First-principles data

crystal  space group  system  observed  theory  remark  result
F-43m CdSe(110) on Fd-3m La2Hf2O7(110)  -  -  -  r²SCAN+rVV10  -  work of separation 0.499 J/m²; shortest distance across 2.19 Å; interface dipole 0.958 eV
Ag₂LaSb₄Y  P4mm, No. 99  -  -  r²SCAN+rVV10  -  mean interband ε2 from 800 to 2500 nm 16
Ca2SiB2O7  P-421m  P on Si's site, in the growth that favours it most  -  r²SCAN with HSE06 band edges  -  formation energy with Fermi level in mid gap 1.10 eV
C₂CuRb  P4₂/mmc, No. 131  -  -  r²SCAN  -  mean Bader charge (Rb) 0.84 e; mean Bader charge (Cu) 0.40 e; mean Bader charge (C) -0.62 e
Be₁₁Ga₂Pd₁₃  Cmmm, No. 65  -  -  r²SCAN  -  energy above competing phases 28 meV/atom; states at Fermi level 0.36 per eV per atom
AuCa₂CuP₂  P6̄m2, No. 187  (101̄0) biaxial strain, ε_∥ = +1%, ε_⊥ = 0  -  SevenNet-0 (machine-learned potential)  -  energy relative to the unstrained cell 1.895 meV/atom; mean in-plane stress, positive in tension 1.482 GPa
GaAs(100) covered by rhombohedral CuAlO₂(011̄2), lattice match 2  -  -  -  r²SCAN+rVV10 with HSE06 band edges  -  valence offset (film less substrate) -2.05 eV; conduction offset (film less substrate) 0.143 eV
calcite-type vanadium(III) borate  -  -  -  r²SCAN+U  -  field gradient Vzz (V) 7.56 ×10²¹ V/m²; field gradient's asymmetry (V) 0.00; quadrupole coupling size (V) 9.51 MHz; highest NQR line (V) 2.04 MHz; field gradient Vzz (B) 2.86 ×10²¹ V/m²; field gradient's asymmetry (B) 0.00
aluminum orthovanadate (AlVO₄)  C2/m, No. 12  v(O) defect, atomic position 4i: 0.14, 0, 0.01  -  r²SCAN with HSE06 band edges  further charges may be stable  transition level above valence band (+2/+1) 2.45 eV; transition level below conduction band (+2/+1) 1.42 eV
Na₂C₆O₄Br₂·4H₂O  P1̄, No. 2  -  volume = 11.65 Å³/atom (293 K, diffraction)  r²SCAN+rVV10  -  volume 11.0 Å³/atom
LaRb₂Te₄Y  P2/m, No. 10  -  -  r²SCAN+rVV10  -  mean electron effective mass 0.59 m_e
CNa₄SSr  P6̄m2, No. 187  -  -  r²SCAN  -  lattice constant a 4.736 Å; lattice constant c 8.421 Å; density 2.270 g/cm³; mean distance to the nearest neighbour 2.704 Å
AsPtS  P2₁3, No. 198  -  -  r²SCAN  -  calculated band gap with spin-orbit coupling 0.00 eV
TiNbAl  P63/mmc  -  -  HSE  -  density of states within about 0.2 eV of the Fermi level 0.287 states/eV per atom
MnPt₃Si₄Sr₂  P4̄m2, No. 115  -  -  HSE  -  density of states within about 0.4 eV of the Fermi level 0.349 states/eV per atom; spin polarisation near the Fermi level 3.04 %; largest spin moment on one atom 4.127 μB
La₃Mg₄Pd₄  Immm, No. 71  -  -  r²SCAN  -  field gradient Vzz (Mg) -0.55 ×10²¹ V/m²; field gradient's asymmetry (Mg) 0.65; quadrupole coupling size (Mg) 2.63 MHz; highest NQR line (Mg) 0.736 MHz
Ca6Pt2N  P21/c  -  -  r²SCAN  -  plasma frequency 2.01 eV; rms Fermi velocity 2.98 ×10⁵ m/s; resistivity times mean free path 39.1 ×10⁻¹⁶ Ω m²; lowest plasma frequency 1.75 eV; highest plasma frequency 2.42 eV; resistivity times mean free path along best axis 29.4 ×10⁻¹⁶ Ω m²
Ti3Nb2C3N2  P-3m1  (01-14) surface  -  r²SCAN  -  work function 3.59 eV
Ga₄SSeTe₂  Pm, No. 6  uniaxial ε_[010] = +2%, ε_⊥ = 0  -  rev-vdW-DF2  doubtful: the gap is so narrow that the bands may be crossed or inverted  calculated smallest direct gap 0.175 eV
Ag₂Cl₆LiMn  P1, No. 1  -  -  r²SCAN+U  -  net magnetic moment 0.40 μB/atom
B₄Ga₃O₁₂Sn  R32, No. 155  -  -  r²SCAN  -  bulk modulus 190 GPa
AgAuMg₂  I4̄m2, No. 119  -  -  OFR2  -  volume 17.2 Å³/atom
S₇SeSn₄Zn₄  P3m1, No. 156  -  -  rev-vdW-DF2  -  density of states within about 0.4 eV of the Fermi level 0.223 states/eV per atom
Ca₂CrO₆Ru  C2/m, No. 12  -  -  r²SCAN+U  -  energy above hull 17 meV/atom; density 4.93 g/cm³
RhSc₂Zr  P4/mmm, No. 123  -  -  r²SCAN  -  formation energy -0.49 eV/atom
Ac₄LiO₈Pt  Cmmm, No. 65  -  -  r²SCAN  -  field gradient Vzz (Li) 0.35 ×10²¹ V/m²; field gradient's asymmetry (Li) 0.03; quadrupole coupling size (Li) 0.341 MHz; highest NQR line (Li) 0.170 MHz
BaNdAgTe2Se  Cmcm  -  -  r²SCAN+rVV10  -  hole mass (along a) 0.34 m_e; hole mass (along b) 0.56 m_e; hole mass (along c) 1.1 m_e
LaMnOSe₂  C2/m, No. 12  -  -  r²SCAN  -  mean Bader basin volume (La) 19.4 Å³; mean Bader basin volume (Mn) 10.8 Å³; mean Bader basin volume (O) 12.8 Å³; mean Bader basin volume (Se) 27.4 Å³
Zr3TiMnRuO  F-43m  -  -  r²SCAN  -  shear modulus 79 GPa; Young's modulus 202 GPa
Cu₄Hf₃Si₂  P6̄2m, No. 189  -  -  r²SCAN  -  plasma energy 2.5 eV; root mean square Fermi speed 0.31 ×10⁶ m/s; states of both spins at Fermi level 0.37 per eV per atom; electron phonon coupling lambda 0.27; transport electron phonon coupling 0.29; phonon energy below which half of the transport coupling lies 16 meV
K3Sr2P  R-3m  spin-orbit: if heavy  -  r²SCAN with the coupling to phonons  -  Sommerfeld coefficient γ in r2SCAN, with any correction for spin-orbit coupling 10.44 mJ/(mol K²)
monazite-type lanthanum orthoarsenate  P2₁/c, No. 14  -  -  r²SCAN  -  electronic permittivity 3.58; ionic permittivity 9.67; refractive index 1.89; birefringence 0.056; reflectance below the gap 0.095; electronic polarisability 9.21 Å³ per formula unit